Calculated properties

According to r2SCAN+rVV10, NiWP2(10-10) (P6_3/mmc) (film thickness 14.4 Å) has an electronic density of states near the Fermi level (within about 0.2 eV) of 0.415 states/eV per atom.

At the HISS level, MnFeRhGe (F-43m) (-2.4% equibiaxial strain in (111)) (remark: doubtful: the cells may be in different spin or electronic states, so their differences needn't come from the stated change) shows an electronic density of states near the Fermi level (within about 0.2 eV) of 0.249 states/eV per atom, a spin polarisation near the Fermi level of 23.28 % and a largest local spin magnetic moment μ_spin of 3.909 μB.

According to PBEsol, CoPd3 (P4/mmm) (+2% biaxial strain in the (001) plane) has an electronic density of states near the Fermi level (within about 0.2 eV) of 1.067 states/eV per atom, a mean Fermi velocity ⟨vF⟩ of 3.297 10⁵ m/s, a spin polarisation near the Fermi level of -58.37 %, a largest local spin magnetic moment μ_spin of 2.101 μB and an average in-plane stress (tensile positive) of 3.739 GPa. As measured, unstrained CoPd3 (alloy, Fm-3m) has an ordered moment of 2 μB (for Co, neutron diffuse scattering).

At the N12 level, CdSc2Zr (P4/mmm) (+2.25% biaxial strain in the (001) plane, other dimensions held) shows an electronic density of states near the Fermi level (within about 0.2 eV) of 1.112 states/eV per atom, a mean Fermi velocity ⟨vF⟩ of 2.133 10⁵ m/s, an E_strain of 9.550 meV per atom and an average in-plane stress (tensile positive) of 3.212 GPa.

According to vdW-DF3-opt2, TaS2 (R3m) (at 6 GPa) has an electronic density of states near the Fermi level (within about 0.2 eV) of 0.745 states/eV per atom and a mean Fermi velocity ⟨vF⟩ of 2.932 10⁵ m/s.

According to PBEsol, U2CoC2 (I4/mmm) has an electronic density of states near the Fermi level (within about 0.2 eV) of 1.372 states/eV per atom, an elastic constant C11 of 231.7 GPa, an elastic constant C12 of 215.8 GPa, an elastic constant C13 of 88.72 GPa and an elastic constant C44 of -8.55 GPa.

At the HSE06 level, MnPt2Al(110) (P4/mmm) (film thickness 4.0 Å) (remark: not the ground state) shows an electronic density of states near the Fermi level (within about 0.2 eV) of 0.242 states/eV per atom and a largest local spin magnetic moment μ_spin of 4.519 μB.

According to PBEsol, a (010) thin film of Ba4Ag2N (~12 Å thick, indexed on the ordered crystal's axes, outermost Ba replaced by Pb) has an electronic density of states near the Fermi level (within about 0.2 eV) of 0.720 states/eV per atom.

According to HSE06, Ta6AgSn (Pm-3) (remark: doubtful: the average over energy may be far from the value at the Fermi level itself, and can even change the other way) has an electronic density of states near the Fermi level (within about 0.2 eV) of 1.093 states/eV per atom.

According to PBEsol, PtZn2In (I-4m2) has an electronic density of states near the Fermi level (within about 0.2 eV) of 0.167 states/eV per atom, a mean Fermi velocity ⟨vF⟩ of 11.33 10⁵ m/s, an unscreened plasma energy averaged over polarisation directions of 6.313 eV, a basal-plane Drude plasma energy ħω_p of 6.881 eV, a free-carrier plasma energy in the c direction of 4.985 eV and a direction-averaged ρλ of 15.20 10⁻¹⁶ Ω m².

At the PBEsol level, RhCo3Ag (R3m) shows an electronic density of states near the Fermi level (within about 0.2 eV) of 1.091 states/eV per atom, a spin polarisation near the Fermi level of -50.02 % and a largest local spin magnetic moment μ_spin of 1.792 μB.

At the SOGGA11 level, Hf2InS (R3m) (same cell size and shape as Ti2InS) shows an electronic density of states near the Fermi level (within about 0.2 eV) of 0.433 states/eV per atom and a mean Fermi velocity ⟨vF⟩ of 4.791 10⁵ m/s.

At the optPBE-vdW level, YGe2 (P6/mmm) shows an electronic density of states near the Fermi level (within about 0.2 eV) of 0.481 states/eV per atom and a mean Fermi velocity ⟨vF⟩ of 6.637 10⁵ m/s.

At the r2SCAN level, CaCoNiGe2 (I-4m2) (-3% biaxial strain in the (001) plane, other dimensions held) shows an electronic density of states near the Fermi level (within about 0.2 eV) of 0.436 states/eV per atom, a spin polarisation near the Fermi level of 23.84 % and a largest local spin magnetic moment μ_spin of 0.900 μB.

According to OFR2, GaAlNAs (P222_1) (-1% equibiaxial strain in (010)) (remark: doubtful: the average over energy may be far from the value at the Fermi level itself, and can even change the other way) has an electronic density of states near the Fermi level (within about 0.2 eV) of 0.167 states/eV per atom.

At the LAK level, Fe3NiSi4 (R3) (P = 7.5 GPa) shows an electronic density of states near the Fermi level (within about 0.2 eV) of 0.280 states/eV per atom, a spin polarisation near the Fermi level of -57.60 % and a largest local spin magnetic moment μ_spin of 0.804 μB.

At the r2SCAN-L level, YPdGa (P-62m) (-2.4% biaxial strain in the (0001) plane) (remark: doubtful) shows an electronic density of states near the Fermi level (within about 0.2 eV) of 0.695 states/eV per atom and an E_strain of 8.900 meV per atom.

At the TASK level, Ge2Te3 (P-31m) (uniaxial strain ε = +0.5% along [0001]) shows an electronic density of states near the Fermi level (within about 0.2 eV) of 0.325 states/eV per atom.

At the r2SCAN level, Ti2C (P-3m1) shows an electronic density of states near the Fermi level (within about 0.2 eV) of 0.709 states/eV per atom, a mean Fermi velocity ⟨vF⟩ of 2.688 10⁵ m/s, a Voigt–Reuss–Hill shear modulus of 57.74 GPa, an isotropic Young's modulus in the Voigt–Reuss–Hill (VRH) scheme of 152.8 GPa, an elastic constant C11 of 361.1 GPa and an elastic constant C12 of 67.85 GPa.

According to N12, Mn5Ga (Cmmm) has an electronic density of states near the Fermi level (within about 0.2 eV) of 1.084 states/eV per atom, a spin polarisation near the Fermi level of 48.57 % and a largest local spin magnetic moment μ_spin of 2.482 μB.

According to HSE06, MgRh4Al3 (Cmmm) (+1.5% equibiaxial strain in (001)) has an electronic density of states near the Fermi level (within about 0.2 eV) of 0.134 states/eV per atom.

According to PBEsol, Si5CGe4 (R3m) has an electronic density of states near the Fermi level (within about 0.2 eV) of 0.091 states/eV per atom.

According to SCAN, B20 PtAl (P213) (-1.6% biaxial strain in the (111) plane) has an electronic density of states near the Fermi level (within about 0.2 eV) of 0.180 states/eV per atom.

At the PBEsol level, Cu3Au-type Pt3Ni shows an electronic density of states near the Fermi level (within about 0.2 eV) of 1.579 states/eV per atom, a mean Fermi velocity ⟨vF⟩ of 2.970 10⁵ m/s and a largest local spin magnetic moment μ_spin of 0.733 μB.